| crystal | symmetry | case | method | remark | result | expt. |
|---|---|---|---|---|---|---|
| TiNi5Si | P4/mmm | Fe_Ni (12-fold site), 1 out of 20 | MACE-MPA-0 (machine-learned potential) | - | substitution energy 0.6 eV | - |
| copper indium diselenide | C2/m | - | r2SCAN+rVV10 | - | density 5.94 g/cm³; energy above competing phases 77 meV/atom; cohesive energy 3.51 eV/atom; states at Fermi level 0.03 per eV per atom | CuInSe2 (I-42d): cohesive energy = 3.239 eV per atom (heat of atomization); CuInSe2 (tetragonal, I-42d): density = 5.78 g/cm³ |
| Li2TlCeBr6 | R3 | - | r2SCAN+U | - | electron density of states mass 39 m_e; effective density of conduction states at 300 K 6.1e+21 per cm³; distance to the next conduction band of its spin 0.00 eV; distance to the conduction bottom of the other spin 0.84 eV; hole density of states mass 24 m_e; effective density of valence states at 300 K 2.9e+21 per cm³ | - |
| Cr2NiPt6 | Fmmm | - | DFT-r2SCAN | - | electrons per atom (filled shells, Cr 3d) 4.9; band centre from the Fermi level (filled shells, Cr 3d) -2.32 eV; electrons per atom (filled shells, Ni 3d) 8.7; band centre from the Fermi level (filled shells, Ni 3d) -2.18 eV; electrons per atom (filled shells, Pt 5d) 9.0; band centre from the Fermi level (filled shells, Pt 5d) -3.63 eV | - |
| BaCuCrTe3 | P21/m | neutral Ba vacancy, 24-atom cell | PBEsol+DMFT | - | largest lasting moment of a d shell in the paramagnet 3.509 μB; largest instantaneous moment of a d shell 3.700 μB | - |
| glassy cobalt-hafnium-zirconium (81 at.% Co, 10 at.% Hf and 9 at.% Zr) | - | - | DFT-r2SCAN | a learned potential made the glass | density 9.54 g/cm³ | - |
| MgTlF3 fluoroperovskite | - | P = 2 GPa | DFT-r2SCAN | - | lattice constant a 4.048 Å; density 7.151 g/cm³; mean distance to the nearest neighbour 2.192 Å; shortest distance from F to its first shell of neighbours 2.024 Å; longest distance from F to its first shell of neighbours 2.024 Å; change in volume -2.331 % | - |
| Ca3N2 | P-3m1 | (10-11) surface, 8.9 Å film | DFT-PBEsol | - | surface energy 0.7 J/m² | - |
| NiAs-type PtSn | P63/mmc | - | RPBE | - | formation energy -0.5 eV per atom | formation enthalpy = -117 kJ/mol (at 298 K, by direct calorimetry) |
| TaNb2Mn8Al | P3m1 | - | DFT-r2SCAN | - | largest spin moment within a sphere 2.80 μB | - |
| Sc2RuPd | P4/mmm | at the lattice parameters of Sc2RuNi | PET-OMat-S (machine-learned potential) | - | lowest optical phonon at the zone centre (negative if imaginary) 136.7 cm⁻¹ | - |
| Sr3ZnAl3 | C2/m | - | DFT-r2SCAN | - | resistivity times mean free path along worst axis 80.0 ×10⁻¹⁶ Ω m² | - |
| ZrPt6Ag | Cmmm | Cmmm ordering | DFT-PBEsol | - | density of states within about 0.4 eV of the Fermi level 0.810 states/eV per atom; energy relative to the P4/mmm order 33.60 meV/atom | - |
| PbSnF6 | R-3 | - | DFT-HSE06 | - | calculated band gap 6.0 eV | - |
| K2SnH6 | Fm-3m | - | DFT (LDA) | - | volume 14 Å³ per atom | - |
| DyPd2Pb | Fm-3m | - | TM | - | density of states within about 0.2 eV of the Fermi level 2.199 states/eV per atom; mean Fermi velocity 1.411 10⁵ m/s; spin polarisation near the Fermi level -77.23 %; largest spin moment on one atom 4.600 μB | - |
| AuInS2 | I-42d | - | PET-OMAD-S (machine-learned potential) | - | lowest optical phonon at the zone centre (negative if imaginary) -42.02 cm⁻¹ | - |
| chalcopyrite GaAs0.5P0.5 | I-42d | XPS P 2p3/2 signal | DFT-HSE06 | - | binding energy from the valence band top 128.17 eV | - |
| chalcopyrite AgInS2 | I-42d | +3% shear strain between [100] and [001] | DFT-r2SCAN | - | energy relative to the unstrained cell 1.453 meV/atom; shear stress 0.630 GPa | - |
| C4H4Mo2N2O6 | Pbca | - | r2SCAN+rVV10 | - | electrons per atom (filled shells, N 2p) 3.6; band centre from the valence band top (filled shells, N 2p) -4.38 eV; electrons per atom (filled shells, H 1s) 0.7; band centre from the valence band top (filled shells, H 1s) -5.84 eV | - |
| Sr2HgPb | P4/mmm | - | DFT-r2SCAN | - | formation energy -0.7 eV per atom | - |
| CuAuAl2Te4 | I-4 | holes in the valence band | r2SCAN + SOC | - | Seebeck coefficient at 600 K (doping 1e+18 per cm³) 572 μV/K; Seebeck coefficient at 600 K (doping 1e+19 per cm³) 376 μV/K; Seebeck coefficient at 600 K (doping 1e+20 per cm³) 196 μV/K; Seebeck coefficient at 600 K (doping 1e+21 per cm³) 81 μV/K | - |
| Zn5TeSe4 | R3m | - | r2SCAN + SOC | The undoped crystal's own electrons and holes change the coefficient by 10 μV/K or more up to 10¹⁸ per cm³ at 900 K, and the second set's often at heavier doping and lower temperature too. Those values hang on the gap, and on giving electrons and holes the same relaxation time. r2SCAN usually makes a gap too narrow. HSE06 gives these bands a gap of 1.17 eV | undoped Seebeck coefficient (600 K) -311 μV/K; undoped Seebeck coefficient (900 K) -239 μV/K | - |
| wurtzite AlN | P63mc | S on N's site next to Zr on Al's site | PBE0 | - | binding energy (positive if they attract) (S_N(+1) + Zr_Al(+1) → S_N–Zr_Al(+2)) -0.74 eV; binding energy (positive if they attract) (S_N(+1) + Zr_Al(0) → S_N–Zr_Al(+1)) 0.38 eV; binding energy (positive if they attract) (S_N(+1) + Zr_Al(-1) → S_N–Zr_Al(0)) 1.26 eV; binding energy (positive if they attract) (S_N(0) + Zr_Al(-1) → S_N–Zr_Al(-1)) 1.00 eV | - |